Calculated properties

[r2SCAN+U] Ce4 O10 Pu1 [#139]: largest magnetic moment from the spin density integrated over an atomic sphere = 3.62 Bohr magnetons
[r²SCAN] ordered Hf₀.₅Zr₀.₅VAs [#107]: intraband plasma frequency = 3.44 eV, vF,rms = 3.78 ×10⁵ m/s, bulk resistivity × electron mean free path = 17.2 ×10⁻¹⁶ Ω m², min. plasma freq. = 3.02 eV, maximum plasma energy ħω_p = 3.63 eV, ρ0λ along the best axis = 15.4 ×10⁻¹⁶ Ω m²
[GGA-PBE] tetragonal CsPb2Br5 [I4/mcm]: a = 8.606 angstrom, cell length c = 16.064 angstrom; vs experimental value: a = 8.48, c = 15.25 Å (body-centered tetragonal, 300 K)
[r2SCAN with spin–orbit coupling] C₈H₆CdClN₃O₃S [#4], electrons in the conduction band (remark: The electrons are so heavy that they may hop rather than move in bands, which the calculation assumes): Seebeck coefficient α for a doping density of 1e+18/cm³ at 600 K = -786 uV/K, Seebeck coefficient α for a doping density of 1e+19/cm³ at 600 K = -587 uV/K, Seebeck coefficient α for a doping density of 1e+20/cm³ at 600 K = -388 uV/K, Seebeck coefficient α for a doping density of 1e+21/cm³ at 600 K = -182 uV/K
[r²SCAN] Al10 Ca1 Rh2 [#63]: mean atoms-in-molecules (AIM) charge on Ca = 1.31 e, mean atoms-in-molecules (AIM) charge on Rh = -4.59 e, mean atoms-in-molecules (AIM) charge on Al = 0.79 e
[r2SCAN shifted to the HSE06 gap] La3Mg2Sb3O14 [R-3m]: index of refraction at 589 nm for light polarized perpendicular to the c-axis = 1.95, refractive index along the c axis at 589 nm = 1.96
[r²SCAN] Ce1 H6 Rb1 Ru1 [#216]: depth of the opposite-spin valence-band top below the VBM = 0.49 eV
[r²SCAN] CaPb [P4/mmm]: D(EF) with spin-orbit interaction = 0.32 per eV per atom
[r²SCAN] brannerite-type CdV2O6 [C2/m]: zz component of the Cd electric-field-gradient tensor in its principal axis system = 5.96 ×10²¹ V/m², EFG asymmetry parameter η at the Cd site = 0.84, zz component of the V electric-field-gradient tensor in its principal axis system = 4.82 ×10²¹ V/m², EFG asymmetry parameter η at the V site = 0.42, V quadrupolar coupling constant CQ (absolute value) = 6.06 MHz, highest NQR transition frequency for V = 1.27 MHz
[r2SCAN+rVV10] Cl6 Gd3 N1 [#2]: crystallographic density Dx = 4.89 g/cm3, E_hull (compound itself excluded from the hull) = 3 meV atom⁻¹, atomisation energy per atom = 5.12 eV atom⁻¹
[r²SCAN] Li2SrTa2O7 [I4/mmm]: shortest Ta–O bond length = 1.87 angstrom, shortest Li–O bond length = 2.06 angstrom, shortest Sr–O bond length = 2.74 angstrom
[r2SCAN with HSE06 band edges] beta-Si3N4 [P63/m], Si vacancy, in the growth that favours it most: defect formation energy at the valence band maximum (q = +3) = 7.01 eV, defect formation energy at the valence band maximum (q = +2) = 7.62 eV, defect formation energy at the valence band maximum (q = +1) = 8.64 eV, defect formation energy at the valence band maximum (q = 0) = 9.91 eV, defect formation energy at the valence band maximum (q = -3) = 15.94 eV, defect formation energy at the valence band maximum (q = -4) = 19.53 eV